First-principles data

SrReN3 (R3m, No. 160) was studied in DFT-HSE06, where its computed electronic band gap equals 1.42 eV.
CdZn2S3 (P3m1, No. 156) (uniaxial strain ε = -2.4% along [1-100]) was studied in DFT-PBE, where its computed electronic band gap equals 1.31 eV.
Within HSE06@PBE, zinc-blende GaN is found to have a computed electronic band gap of 3.03 eV. As measured, it has a band gap of 3.28 eV.
Within rev-vdW-DF2, a sheet of Ga2PBr is found to have a computed electronic band gap of 0.00 eV.
Within DFT-PBE, Sr2Sb2Te (I4/mmm) is found to have a computed electronic band gap of 0.00 eV.
Within HSEsol, CsScSn2Te6 (P1, No. 1) is found to have a computed electronic band gap of 1.58 eV.
Within DFT (LDA), oldhamite (CaS) is found to have a computed electronic band gap of 1.97 eV. Experiment gives it a band gap of 4.43 eV (NaCl type, single crystal, 2 K, indirect, X conduction band to Γ valence band).
Nb3I8 (P3m1, No. 156) was studied in DFT-HSE06, where its computed electronic band gap equals 0.98 eV.
Within DFT-PBEsol, LaAl2Ga2 (P-3m1, No. 164) is found to have a computed electronic band gap of 0.00 eV.
K2PtH2F2 (I4/mmm) was studied in DFT-r2SCAN, where its computed electronic band gap equals 0.00 eV.
Within DD-r²SCANH, β-Li3PS4 is found to have a computed electronic band gap of 4.54 eV.
zinc-blende ZnS (F-43m, No. 216) (-1% equibiaxial strain in (001)) was studied in GW (G0W0 from PBE), where its computed electronic band gap equals 3.39 eV. As measured, unstrained ZnS (zincblende, F-43m) has a band gap of 3.85 eV (19 K, measured value quoted from literature).
ScCo3B2 (P6/mmm, No. 191) (non-spin-polarized) was studied in DFT-r2SCAN, where its computed electronic band gap equals 0.00 eV.
La4O5Cl2 (R-3m, No. 166) was studied in DFT-HSE06, where its computed electronic band gap equals 5.28 eV.
rock-salt CaSe (uniaxial strain ε = +2% along [001]) was studied in DFT-PBE, where its computed electronic band gap equals 2.10 eV. When unstrained CaSe (NaCl type, Fm-3m) is measured, the band gap is 3.85 eV (single crystal, 2 K, indirect, X conduction band to Γ valence band).
B2PSb (P-4m2, No. 115) (external pressure of 2 GPa) was studied in DFT (LDA), where its computed electronic band gap equals 0.55 eV.
Within optB86b-vdW, Mo3Se5Te (Cm) is found to have a computed electronic band gap of 0.83 eV.
Within DFT-HSE06, K6Co4O11 (C2/m, No. 12) is found to have a computed electronic band gap of 3.01 eV.
Within DFT-r2SCAN, NaMnZnGe2 (P4/nmm) is found to have a computed electronic band gap of 0.00 eV.
Within HSE06 with spin-orbit coupling, Rb2Cu2TiSe4 (C222, No. 21) is found to have a computed electronic band gap of 2.19 eV.
Within DD-r²SCANH with spin-orbit coupling, BaSi7N10 (Pc) is found to have a computed electronic band gap of 6.30 eV.
Within GW (G0W0 from PBE), AlSb is found to have a computed electronic band gap of 1.65 eV. In the lab, it shows a band gap of 1.6 eV (zincblende, 0 K).
BaAuAs (P63/mmc, No. 194) (lattice fixed to that of BaAuSb) was studied in DFT (LDA), where its computed electronic band gap equals 0.00 eV.
NaZn4As3 (R-3m, No. 166) was studied in DFT-HSE06, where its computed electronic band gap equals 0.76 eV.
naldrettite (Pd2Sb) was studied in DFT-r2SCAN, where its computed electronic band gap equals 0.00 eV.
rock-salt RbI (Fm-3m, No. 225) was studied in HSEsol, where its computed electronic band gap equals 4.82 eV. As measured, it has a band gap of 6.1 eV (rocksalt).
AuCrS2 (R-3m, No. 166) was studied in DFT-HSE06, where its computed electronic band gap equals 1.81 eV.
Within RPBE, Al4NbC4 (P-3m1, No. 164) is found to have a computed electronic band gap of 0.00 eV.
Ca2Pb4Se3Br6 (P-3m1) was studied in DFT-HSE06, where its computed electronic band gap equals 1.36 eV.
RbPaF6 (Cmme, No. 67) was studied in DD-r²SCANH with spin-orbit coupling, where its computed electronic band gap equals 9.79 eV.
Within DFT-HSE06, K3NaO2 (P-4m2, No. 115) is found to have a computed electronic band gap of 3.02 eV.
Within DFT-HSE06, Cs3PdH5 (P4/mbm) is found to have a computed electronic band gap of 2.99 eV.